DFT results

Within a calculation of effective masses (r2SCAN on HSE06's structure, without spin-orbit coupling), CaHgO2 in R-3m is found to have a hole mass in the lightest direction of 0.90 mₑ, a hole mass in the heaviest direction of 2.44 mₑ, a holes' distance to the next band at their edge of 0.00 eV, an electrons' least distance to the next band, among the states near their edge of 3.55 eV and a holes' least distance to the next band, among the states near their edge of 0.00 eV. Within r²SCAN, InIr3S6 in P2 is found to have a bulk modulus of 148 GPa. Within r2SCAN+U, CaMnO2Cl in Cmcm is found to have a theoretical band gap of 3.55 eV. Within GGA-PBEsol, MoV2 in Fd-3m is found to have a lowest optical phonon at the zone centre (negative if imaginary) of 185.8 cm⁻¹, an electron-phonon coupling constant λ of 0.366 and an electrons' mean free path at 300 K of 6.574 nm. CsHg2F3 in P-6m2 was studied in r2SCAN+rVV10, where its formation energy equals -1.65 eV per atom. Within HSE, CsCdAs in P4/nmm is found to have a theoretical band gap of 0.80 eV. Within GGA-PBEsol, MgAgAs in F-43m is found to have a lowest optical phonon at the zone centre (negative if imaginary) of 138.2 cm⁻¹. β′-AuZn was studied in r²SCAN, where its density equals 13.96 g/cm³, its cohesive energy equals 2.67 eV/atom and its states at Fermi level equals 0.23 per eV per atom. Within r2SCAN+rVV10, K2HgTe2 in I4/mmm is found to have a density of 3.98 g/cm³, an energy above competing phases of 67 meV/atom and a cohesive energy of 2.34 eV/atom. AgAl2AsSe2 in I-4m2 (temperature: 300, carriers: holes, doping: 19) was studied in r²SCAN, where its mobility of holes at 300 K by AMSET along the second-best axis equals 35 cm²/(V s), its share of polar phonons in the pure crystal's scattering of holes at 300 K equals 92 %, its rate at which polar phonons scatter holes in the pure crystal at 300 K equals 48.1 per ps, its mobility with 10¹⁹ holes per cm³ at 300 K by AMSET equals 24 cm²/(V s), its conductivity with 10¹⁹ holes per cm³ at 300 K by AMSET equals 39 S/cm and its peak figure of merit with holes at 300 K for an assumed lattice equals 0.31. Within r²SCAN, CaEu3Sb3Te in Pm-3m is found to have a net magnetic moment of 0.00 μB per atom. Within GGA-PBEsol, CsCl-type MgTl is found to have a volume of 23.7 Å³ per atom. Measurements on it find a volume of 23.88 Å³/atom (diffraction). Within HSE, Mg2Ga3AlN4 in P3m1 is found to have a net magnetic moment of 0.00 μB per atom. RhAl in P3m1 was studied in PET-OMAD-S (machine-learned potential), where its volume equals 14.2 Å³ per atom. Within r²SCAN, V4C2N in C2/c is found to have a net magnetic moment of 0.00 μB per atom. Within GGA-PBEsol, ordered W0.25Mo0.75N in C2/m (under biaxial strain of -1.2% in the (100) plane) is found to have a theoretical band gap of 0.00 eV. Within HSE, KZnAlAs2 in P3m1 is found to have a theoretical band gap of 1.33 eV. Within r2SCAN, from the optical spectrum, Mg3Pt3SnGe2 in I-4m2 is found to have a plasma energy of the free electrons of 6.56 eV. shandite-type Ni3Sn2S2 in R-3m (under biaxial strain of +1.5% in the (0001) plane) was studied in DFT-LDA, where its volume equals 15.7 Å³ per atom. When unstrained Ni3Sn2S2 (R-3m) is measured, the volume is 16.25 Å³/atom (diffraction). The (10-11) surface plane of NiAs-type NbS in P6_3/mmc was studied in GGA-PBE, where its surface energy equals 1.05 J/m². Within a fit to the RPA's screening (on r2SCAN's bands), KAg2PS4 in I-42m is found to have an inverse range of the screening of 1.27 Å⁻¹. Within r²SCAN, Ta7Fe4Si2C7 in I4mm is found to have a density of 11.93 g/cm³, an energy above competing phases of 63 meV/atom, a cohesive energy of 7.34 eV/atom and a states at Fermi level of 0.35 per eV per atom. GeS in Cmcm (lattice fixed to that of SnS) was studied in DFT-LDA, where its theoretical band gap equals 1.16 eV. As measured, unstrained GeS (orthorhombic, Pnma) has a band gap of 1.65 eV (direct). Within r²SCAN, Co2GeSi in P21 is found to have a volume of 11.2 Å³ per atom. TaWGe4 in P4/mmm was studied in RPBE, where its theoretical band gap equals 0.00 eV. AgScS2 in R-3m was studied in r2SCAN, of the electrons alone, at long wavelengths, where its refractive index equals 2.816 and its birefringence equals 0.128. ordered In0.25Al0.75N in P3m1 was studied in DFT-LDA, where its theoretical smallest direct gap equals 1.511 eV. Within r²SCAN, MnWN2 in R3m is found to have a mean electron effective mass of 1.21 electron masses. Within Stillinger-Weber (force field), zinc-blende ZnSe in F-43m (-2.4% biaxial strain in the (001) plane, other dimensions held) is found to have an energy relative to the unstrained cell of 12.03 meV/atom and a mean in-plane stress, positive in tension of -3.815 GPa. Within GGA-PBEsol, Mo in Im-3m (-0.8% biaxial strain in the (001) plane) is found to have a resistivity from phonons at 300 K (in the basal plane) of 5.114 μΩ cm, a resistivity from phonons at 300 K (along c) of 5.150 μΩ cm, an electron-phonon coupling constant λ of 0.428 and an electrons' mean free path at 300 K of 12.88 nm. Measurements on unstrained Mo (Im-3m) find a resistivity of 5.2 μΩ cm (293 K) and an electron–phonon coupling constant of 0.41 (by McMillan's formula, inverted McMillan formula from Tc and the Debye temperature). Within PBE+SOC, In2GaP3 in Imm2 (+1.5% axial strain in the [100] direction) is found to have a hole mass (harmonic mean over directions) of 0.176 m_e. Mo2AsP in P-6m2 was studied in GGA-PBEsol, where its formation energy equals -0.53 eV per atom.